{"compound": "GaP3O9", "space_group": "P21/c", "system": "(100) surface, ending in 2 O over Ga, from the bulk band edges", "method": "HSE06 hybrid DFT", "surface ionization energy [eV]": 9.40}
{"compound": "InAlO2", "space_group": "No. 166", "method": "r2SCAN meta-GGA", "mean absorption of a small sphere in water from 400 to 700 nm [μm² per μm³]": 7.7}
{"compound": "Ga5As3S3", "space_group": "No. 25", "system": "Si_Ga, site 2g at 0 0.35 0.03", "method": "HSE06 hybrid DFT", "remark": "further charges may be stable", "transition level above valence band (+1/-1) [eV]": 1.68, "transition level below conduction band (+1/-1) [eV]": 0.03}
{"compound": "NaAuSe2", "space_group": "No. 14", "method": "r2SCAN + spin-orbit coupling", "remark": "The undoped crystal's own electrons and holes change the coefficient by 10 μV/K or more up to 10¹⁹ per cm³ at 900 K, and the second set's often at heavier doping and lower temperature too. Those values hang on the gap, and on giving electrons and holes the same relaxation time. r2SCAN usually makes a gap too narrow. HSE06 gives these bands a gap of 1.56 eV", "undoped Seebeck coefficient with scattering by density of states (600 K) [μV/K]": -275, "undoped Seebeck coefficient with scattering by density of states (900 K) [μV/K]": -317}
{"compound": "CaCuScTe3", "space_group": "No. 11", "system": "n-type conduction", "method": "r2SCAN + spin-orbit coupling", "remark": "The undoped crystal's own electrons and holes change the coefficient by 10 μV/K or more up to 10¹⁸ per cm³ at 300 K, up to 10¹⁹ at 600 K and up to 10²⁰ at 900 K, and the second set's often at heavier doping and lower temperature too. Those values hang on the gap, and on giving electrons and holes the same relaxation time. r2SCAN usually makes a gap too narrow. HSE06 gives these bands a gap of 0.70 eV", "highest power factor over relaxation time (300 K) [×10¹⁰ W/(m K² s)]": 5.6, "highest power factor over relaxation time (600 K) [×10¹⁰ W/(m K² s)]": 11, "highest power factor over relaxation time (900 K) [×10¹⁰ W/(m K² s)]": 17}
{"compound": "YCm4N5", "space_group": "I4/m", "method": "HSE06 hybrid DFT", "theoretical gap of one spin [eV]": 2.06}
{"compound": "B3N2P", "space_group": "No. 44", "system": "-0.5% biaxial strain in the (100) plane", "method": "r2SCAN meta-GGA", "longest distance from B to its first shell of neighbours [Å]": 1.666, "strain normal to the (100) plane [%]": 0.138}
{"compound": "CH3Cl3Sn", "space_group": "No. 62", "method": "r2SCAN+rVV10", "mean electron effective mass [electron masses]": 0.78}
{"compound": "yttrium(III) telluride (Y2Te3)", "space_group": "No. 71", "method": "r2SCAN, without spin-orbit coupling, over all directions", "mean electron effective mass [electron masses]": 0.32}
{"compound": "Sr3AsClBr2", "space_group": "No. 123", "system": "S_Br, 1 in 8", "method": "r2SCAN meta-GGA", "lattice constant a [Å]": 6.156, "lattice constant c [Å]": 6.246, "mean distance from the doped site to its 4 nearest neighbours [Å]": 2.896, "change in volume per atom [%]": -0.826}
{"compound": "RbCaF3(100) grown on B2O3(10-11), lattice match 2", "method": "r2SCAN+rVV10", "work of separation [J/m²]": 0.646, "shortest distance across [Å]": 1.45, "interface dipole [eV]": -2.17}
{"compound": "Zn2SiGeSe6", "space_group": "R3", "method": "DD-r2SCANH", "theoretical smallest direct gap [eV]": 1.216}
{"compound": "MgVN2", "space_group": "P2/c", "system": "(110) surface, ending in N over Mg", "method": "r2SCAN meta-GGA", "surface energy [J/m²]": 1.80}
{"compound": "LaRh(010) grown on AgCu2PS4(010)", "method": "r2SCAN+rVV10", "shortest distance across [Å]": 2.38, "interface dipole [eV]": -1.98}
{"compound": "BaYAuSi3", "space_group": "No. 69", "method": "r2SCAN meta-GGA", "states at the Fermi level per eV per atom of its element (Ba 5d)": 0.75, "states at the Fermi level per eV per atom of its element (Y 4d)": 1.01, "states at the Fermi level per eV per atom of its element (Au 5d)": 0.067, "states at the Fermi level per eV per atom of its element (Si 3p)": 0.20}
{"compound": "Al(100) grown on CaSe(100)", "method": "r2SCAN+rVV10", "shortest distance across [Å]": 2.76, "interface dipole [eV]": 1.03}
{"compound": "SRO (SrRuO3)", "space_group": "No. 167", "method": "r2SCAN meta-GGA", "Curie temperature [K]": 580, "mean field temperature [K]": 777, "Curie Weiss temperature [K]": 777, "magnon bandwidth [meV]": 423, "experiment": "SrRuO3 (perovskite, Pnma): Curie temperature 160 K, Curie-Weiss temperature 161 K (magnetic susceptibility)"}
{"compound": "Y2Pt", "space_group": "No. 62", "method": "r2SCAN meta-GGA", "mean interband ε2 from 800 to 2500 nm": 26}
{"compound": "Hf4Ru5Al", "space_group": "P4/mmm", "method": "r2SCAN meta-GGA", "plasma frequency [eV]": 4.19, "rms Fermi velocity [×10⁵ m/s]": 7.50, "resistivity times mean free path [×10⁻¹⁶ Ω m²]": 22.1, "lowest plasma frequency [eV]": 3.23, "highest plasma frequency [eV]": 4.59, "resistivity times mean free path along best axis [×10⁻¹⁶ Ω m²]": 18.8}
{"compound": "pucherite (bismuth vanadate)", "method": "r2SCAN meta-GGA", "remark": "without LO-TO splitting", "highest zone-center phonon frequency [cm⁻¹]": 897, "experiment": "BiVO4 (monoclinic, C2/c): highest zone-centre phonon 825 cm⁻¹ (powder, Raman spectroscopy)"}
{"compound": "KLiSnAs2", "space_group": "No. 12", "method": "r2SCAN+rVV10", "energy above hull [meV/atom]": 14, "cohesive energy [eV/atom]": 2.95, "density [g/cm³]": 3.79, "formation energy with spin-orbit coupling [eV/atom]": -0.527}
{"compound": "iron trigallide (FeGa3)", "space_group": "No. 136", "method": "r2SCAN meta-GGA", "specific heat at 300 K [J/(g K)]": 0.352}
{"compound": "ZrZn", "space_group": "Pm-3m", "method": "r2SCAN meta-GGA", "unscreened plasma energy of free electrons [eV]": 2.04, "lowest plasmon [eV]": 15.27, "sunlight absorbed by an opaque piece [%]": 45, "daylight through a 10 nm film [%]": 17, "mean interband ε2 from 800 to 2500 nm": 32}
{"compound": "CeTiV2O6", "space_group": "No. 1", "method": "r2SCAN+U", "nearest neighbours (Ti–O) [Å]": 1.92, "nearest neighbours (V–O) [Å]": 1.93, "nearest neighbours (Ce–O) [Å]": 2.29}